Values from experiment

compound	resistivity (experimental) [μΩ cm]
YNi2B2C (I4/mmm, polycrystal, 300 K)	50